First-principles data

We ran r2SCAN+rVV10 on trigonal ordered Cs₁.₅Rb₀.₅HgCl₄ [P3̄m1] and found that its VB1–VB2 splitting is 0.00 eV.
We ran M06-SX on Ag3NO3Se [R3c] (+1.5% uniaxial strain along [1-100]) and found that its computed minimum direct band gap is 2.345 eV.
We ran r2SCAN+U on triclinic Ba₂F₁₈Ni₇ [P1̄] (at 300 kelvin) and found that its median phonon mean free path for heat conduction is 32 nm, its thermal-conductivity-weighted median phonon group velocity is 2.5 km s⁻¹ and its median relaxation time τ of the heat carriers is 9.9 ps.
When the 119Sn Mössbauer spectrum of tetragonal BiCa₂Sn [P4/mmm] is calculated with r2SCAN+rVV10, the tin isomer shift referenced to SnO₂ or CaSnO₃ is 2.30 mm/s, the tin quadrupole splitting Δ is 2.01 mm/s, the EFG tensor eigenvalue V_zz for Sn is -24.3 ×10²¹ V/m² and the tin electric field gradient (EFG) asymmetry parameter is 0.00.
We ran PBEsol+DMFT on hexagonal NaNbS₂ [P6̄m2] and found that its maximum long-time d-shell magnetic moment in the paramagnetic phase is 0.000 Bohr magnetons and its highest instantaneous on-site magnetic moment of the d electrons is 1.657 Bohr magnetons.
When triclinic C₁₄H₂₈Li₄O₂₀ [P1̄] is calculated with r2SCAN+rVV10, the E_f is -1.0 eV atom⁻¹.
We ran r²SCAN on tetragonal N₆V₂Y₃ [I4/mmm] and found that its elastic stiffness C11 is 302 GPa, its elastic stiffness C12 is 174 GPa, its elastic stiffness C13 is 99.1 GPa, its elastic stiffness C33 is 369 GPa, its elastic stiffness C44 is 85.5 GPa and its elastic stiffness C66 is 161 GPa.
We ran r2SCAN+rVV10 on monoclinic Ba₃I₃N [C2/m] and found that its computed minimum vertical gap between the valence and conduction bands is 2.27 eV and its computed electronic band gap E_g with SOC included is 2.14 eV.
We ran r2SCAN+U on ZnCoO3 [C2/c] and found that its RMS atomic displacement (O, a axis, 298 K) is 0.086 angstrom, its square root of the b-axis mean-square displacement of O at 298 K is 0.078 angstrom and its rms displacement of O along c at 298 K is 0.073 angstrom.
When tetragonal CuLa₈Rh₅ [I4̄] is calculated with r²SCAN, the elastic stiffness C11 is 88.7 GPa, the elastic stiffness C12 is 38.4 GPa, the elastic stiffness C13 is 42.7 GPa, the elastic stiffness C33 is 90.8 GPa, the elastic stiffness C44 is 11.3 GPa and the elastic stiffness C66 is 10.1 GPa.
We ran HSE06 with spin–orbit coupling on electrons in orthorhombic CuInSSe [I2₁2₁2₁] and found that its thermoelectric power (TEP) at 300 K with doping of 1e+18 per cubic centimetre is -222 μV/K, its thermoelectric power (TEP) at 300 K with doping of 1e+19 per cubic centimetre is -78 μV/K and its thermoelectric power (TEP) at 300 K with doping of 1e+20 per cubic centimetre is -23 μV/K.
When C32H36Al2Cl2CrN2S2 [P-1] is calculated with HSE06, the computed minimum vertical gap between the valence and conduction bands is 3.79 eV.
We ran r2SCAN+rVV10 on MgSb2 [Pna21] and found that its magnetization M is 0.0 μ_B/atom.
We ran r2SCAN+DMFT at 600 K with a fixed double counting, paramagnetic on orthorhombic CFe₂SnTh [Cmcm] (double counting: fixed, bands: r2scan, kelvin: 600) and found that its paramagnetic DMFT band gap is 0.0 eV, its largest long-time local moment (z component, paramagnetic DMFT) is 0.74 Bohr magnetons and its largest instantaneous local magnetic moment along one axis from DMFT is 1.92 Bohr magnetons.
When Ag2CuZnCl6 [P1] is calculated with r²SCAN, the hole effective density of states (Nv) at 300 K is 1.1e+20 cm⁻³, the energy separation to the next valence band of the same spin is 0.33 eV and the E_VBM − E_VBM(opposite spin) is 0.05 eV.
We ran r2SCAN+D3(BJ) on triclinic C₂₄H₁₂Cl₄N₄O₂S₈ [P1̄] and found that its volume is 13 Å^3/atom. Experimentally, it has a volume of 13.26 Å³/atom (293 K, diffraction).